First-principles data

Within r²SCAN, K2Na(BF4)F2 (I-4m2) is found to have a V/N of 14.9 Å^3/atom.

Within r²SCAN, Li2InSn2 (I4/mmm) is found to have a V/N of 21.5 Å^3/atom.

La7Lu (Fm-3m) was studied in r²SCAN, where its V/N equals 35.9 Å^3/atom.

Within PET-OMat-S+D3(BJ) (machine-learned potential), zinc-blende ZnSe (F-43m) (under biaxial strain of +1% in the (111) plane) is found to have a V/N of 23.0 Å^3/atom. Experiment gives unstrained ZnSe (F-43m) a volume of 22.55 Å³/atom (diffraction).

rock-salt NbC (under biaxial strain of +2% in the (001) plane) was studied in GGA-PBE, where its V/N equals 11.6 Å^3/atom. As measured, unstrained NbC (Fm-3m) has a volume of 11.16 Å³/atom (diffraction).

Within r²SCAN+rVV10, YAlCO (R-3m) is found to have a V/N of 13.3 Å^3/atom.

Within GGA-PBE, orthorhombic Ca2Sn is found to have a V/N of 32.1 Å^3/atom.

Within PET-OMAD-S+D3(BJ) (machine-learned potential), ordered Ga0.5Al0.5N (R3m) ([1-100] axis strained uniaxially by -1%) is found to have a V/N of 10.7 Å^3/atom.

Within r²SCAN+rVV10, CuIn5S8 (F-43m) is found to have a V/N of 21.8 Å^3/atom.

Within r²SCAN, Zr4ZnP (P4/mcc) is found to have a V/N of 19.3 Å^3/atom.

LaAuGe (P63mc) ([0001] axis strained uniaxially by -0.8%) was studied in GGA-PBEsol, where its V/N equals 22.9 Å^3/atom. When unstrained LaAuGe (P63mc) is measured, the volume is 23.45 Å³/atom (diffraction).

Li2CeSe3 (Cmmm) was studied in r²SCAN+rVV10, where its V/N equals 24.7 Å^3/atom.

ThRu2 (Fd-3m) (nonmagnetic calculation) was studied in r²SCAN+rVV10, where its V/N equals 18.3 Å^3/atom. When ThRu2 (Fd-3m) is measured, the volume is 18.67 Å³/atom (diffraction).

FeSiS3 (R3c) was studied in r²SCAN, where its V/N equals 14.9 Å^3/atom.

Ta (Im-3m) (under 8 GPa) was studied in PET-OMAD-S (machine-learned potential), where its V/N equals 16.9 Å^3/atom. In the lab, Ta (Im-3m) at ambient pressure shows a volume of 18.01 Å³/atom (diffraction).

Within GGA-PBE, Sr3BiI3 (Pm-3m) is found to have a V/N of 44.1 Å^3/atom.

KLu2AuO4 (P-6m2) was studied in r²SCAN+rVV10, where its V/N equals 15.2 Å^3/atom.

Within r²SCAN+rVV10, Zr2Te4O11Cl2 (P-1) is found to have a V/N of 16.8 Å^3/atom. Experiment gives Zr2Te4O11Cl2 (P-1) a volume of 16.95 Å³/atom (100 K, diffraction).

Within r²SCAN, RbCrS2 (R-3m) is found to have a V/N of 21.6 Å^3/atom.

B2 MgAg was studied in GGA-PBEsol, where its V/N equals 17.7 Å^3/atom. Measurements on MgAg (Pm-3m) find a volume of 18.16 Å³/atom (diffraction).

Al3NP2 (P3m1) (under biaxial strain of +0.8% in the (11-20) plane) was studied in PET-OMat-S (machine-learned potential), where its V/N equals 17.4 Å^3/atom.

Within GGA-PBE, TaMnSi (P-62m) is found to have a V/N of 13.8 Å^3/atom.

Within rSCAN, rock-salt KF (under 15 GPa) is found to have a V/N of 14.8 Å^3/atom. In the lab, KF (Fm-3m) at ambient pressure shows a volume of 19.11 Å³/atom (diffraction).

CaAl2Si2 (P-3m1) was studied in AM05, where its V/N equals 20.6 Å^3/atom. As measured, it has a volume of 21.11 Å³/atom (diffraction).

ordered Sn0.125Si0.375Ge0.5 (Amm2) (under 1 GPa) was studied in GFN1-xTB (tight binding), where its V/N equals 23.8 Å^3/atom.

LiMnSb (F-43m) was studied in r²SCAN, where its V/N equals 22.4 Å^3/atom.

CrB-type NiB (under biaxial strain of +1% in the (001) plane) was studied in PET-MAD-S 1.6 (machine-learned potential), where its V/N equals 8.0 Å^3/atom. As measured, unstrained NiB (Cmcm) has a volume of 8.02 Å³/atom (diffraction).

LuSc3O6 (R3) was studied in HSE, where its V/N equals 12.1 Å^3/atom.

CeBr2Cl2 (P2/c) was studied in r²SCAN+rVV10, where its V/N equals 33.0 Å^3/atom.

Li3InCl6 (Fmmm) was studied in r²SCAN+rVV10, where its V/N equals 20.5 Å^3/atom.

LiZnCl3 (Cmc21) was studied in r²SCAN+rVV10, where its V/N equals 21.3 Å^3/atom.

Within optB88-vdW, hexagonal WC (P-6m2) is found to have a V/N of 10.5 Å^3/atom. Experiment gives it a volume of 10.38 Å³/atom (300 K, diffraction).